Simulation summary

At the hybrid DFT (HSE06) level, triclinic Pa3RbCs2S8 (P1, no. 1) shows a largest magnitude of the magnetisation integrated over one Pa-centred atomic sphere of 0.91 Bohr magnetons.

According to hybrid DFT (HSE06), monoclinic CaYO4 (Cm, no. 8) has a largest magnitude of the magnetisation integrated over one O-centred atomic sphere of 0.33 Bohr magnetons.

According to hybrid DFT (HSE06), MnSnF6 (P312) has a largest magnitude of the magnetisation integrated over one Mn-centred atomic sphere of 4.30 Bohr magnetons.

At the hybrid DFT (HSE06) level, tetragonal V3O7 (I4/mmm, no. 139) shows a largest magnitude of the magnetisation integrated over one V-centred atomic sphere of 0.73 Bohr magnetons and a largest magnitude of the magnetisation integrated over one O-centred atomic sphere of 0.10 Bohr magnetons.

Experiment gives Co2Ca3O6 (trigonal, R-3c) an ordered moment of 5.25 μB (single crystal, for Co, magnetometry). At the hybrid DFT (HSE06) level, monoclinic Co2Ca3O6 (C2/c, no. 15) shows a largest magnitude of the magnetisation integrated over one Co-centred atomic sphere of 3.03 Bohr magnetons and a largest magnitude of the magnetisation integrated over one O-centred atomic sphere of 0.15 Bohr magnetons.

According to hybrid DFT (HSE06), Ni2PdSe4 (Fd-3m) has a largest magnitude of the magnetisation integrated over one Ni-centred atomic sphere of 0.87 Bohr magnetons, a largest magnitude of the magnetisation integrated over one Pd-centred atomic sphere of 0.37 Bohr magnetons and a largest magnitude of the magnetisation integrated over one Se-centred atomic sphere of 0.13 Bohr magnetons.